Calculated properties

With r2SCAN, we obtain for tetragonal actinium oxybromide in P4/nmm, no. 129 (temp. 600 K) a cubic forces at classical thermal displacements percent of harmonic of 20, a four phonon percent of heat carrying phonons scattering of 19 and a tunnelling percent of conductivity of 6.
With r2SCAN, we obtain for hexagonal ScHfAu2Ga2 in P-6m2, no. 187 a colour CIELAB (L*) of 77, a colour CIELAB (a*) of -2, a colour CIELAB (b*) of 8 and a colour CIELAB (C*) of 8.
Calculations on tetragonal Y2Ir5GaB2 in P4/mbm, no. 127 with r2SCAN yield a mean interband ε2 from 800 to 2500 nm of 23.
With HSE06+BSE, we obtain for Sr2SnO4 in I4/mmm (at 15 GPa) a refractive index at 589 nm with excitons of 2.008.
Calculations on monoclinic LaCuSnS3 in P2_1/m, no. 11 with HSE06 yield a calculated band gap of 1.88 eV.
Calculations on LaCu4Al6 in P-6m2 with r2SCAN yield an energy of the cheapest swap of two unlike atoms of 0.47 eV.
With HSE06, we obtain for cubic cobalt in Pm-3n, no. 223 a calculated band gap of 0.00 eV. In the lab, Co (P63/mmc) shows a band gap of 0 eV (a metal, no gap).
Calculations on rhombohedral Ti2RhN in R-3m, no. 166 with HISS yield a volume of 12.0 Å³ per atom.
Calculations on a 2D slab of monoclinic V2Sn2S3Se5 in Cm, no. 8 (number of layers: 1) with r2SCAN+D3(BJ) (remark: doubtful) yield a cleavage energy of 0.36 J/m².
With r2SCAN, we obtain for tetragonal Ce2Ni3AuSn4 in P-4m2, no. 115 a nearest neighbours (Ni–Sn) of 2.48 Å, a nearest neighbours (Au–Sn) of 2.68 Å and a nearest neighbours (Ce–Sn) of 3.36 Å.
Calculations on Cs3NaAg2As2 in Pm with r2SCAN+rVV10 yield a mean Bader basin volume (Cs) of 37.8 Å³, a mean Bader basin volume (Na) of 13.2 Å³, a mean Bader basin volume (Ag) of 29.1 Å³ and a mean Bader basin volume (As) of 41.9 Å³.
Calculations on Fr2LiPS4 in Fddd with r2SCAN+rVV10 yield a mean Bader charge (Fr) of 0.84 e, a mean Bader charge (Li) of 0.87 e, a mean Bader charge (P) of 1.56 e and a mean Bader charge (S) of -1.03 e.
Calculations on hexagonal Ta4AuC2S in P-6m2, no. 187 with r2SCAN yield an elastic constant (C11) of 363 GPa, an elastic constant (C12) of 111 GPa, an elastic constant (C13) of 178 GPa, an elastic constant (C33) of 366 GPa and an elastic constant (C44) of 116 GPa.
With r2SCAN, we obtain for tetragonal LaFeSn3 in I4mm, no. 107 a reflectance (450 nm) of 51 %, a reflectance (550 nm) of 55 %, a reflectance (633 nm) of 55 % and a reflectance (650 nm) of 55 %.
With PET-MAD-S 1.6+D3(BJ) (machine-learned potential), we obtain for monoclinic AuPS2 in Pm, no. 6 (+2% isotropic strain within the (100) plane) a lowest optical phonon at the zone centre (negative if imaginary) of 92.72 cm⁻¹.
Calculations on lithium on the beryllium site (Li_Be) in monoclinic ZnBe2Se3 in Cc, no. 9 (position 4a, x/a = 0.0, y/b = 0.25, z/c = 0.5) with r2SCAN with HSE06 band edges yield a transition level above valence band (0/-1) of 0.10 eV and a transition level below conduction band (0/-1) of 3.43 eV.
With r2SCAN, we obtain for tetragonal Hg2OS in I-42d, no. 122 a net moment of 0.00 μB per atom.
With r2SCAN, we obtain for hexagonal HfIrGe in P-62m, no. 189 an interband ε2 (0.5 eV) of 1.9, an interband ε2 (0.75 eV) of 3.0, an interband ε2 (1 eV) of 8.1, an interband ε2 (1.25 eV) of 10, an interband ε2 (1.5 eV) of 18 and an interband ε2 (2 eV) of 17.
With PBEsol, we obtain for monoclinic Mo2AsS2 in P2_1/m, no. 11 a volume of 16.6 Å³ per atom.
With r2SCAN, we obtain for monoclinic Mg2Rh3O8 in C2/m, no. 12 a largest spin moment within a sphere of 0.53 μB.
Calculations on tetragonal Na2Ca2Ta3O10 in I4/mmm, no. 139 with r2SCAN yield a wavelength (dip in reflectance) of 640 nm and a reflectance (dip in reflectance) of 4 %.
Calculations on tetragonal Fe15GaAl4 in P4/mmm, no. 123 with r2SCAN yield a site moments (Ga) of -0.16 μB.
Calculations on pilsenite (Bi4Te3) in R-3m, no. 166 (temp. 300 K) with r2SCAN+rVV10 yield a frequency below which heat is carried (50%) of 31 cm-1 and a frequency below which heat is carried (90%) of 57 cm-1.
Calculations on tetragonal ZnIn2GeN4 in I-42m, no. 121 with HSE06 yield a calculated band gap of 1.54 eV.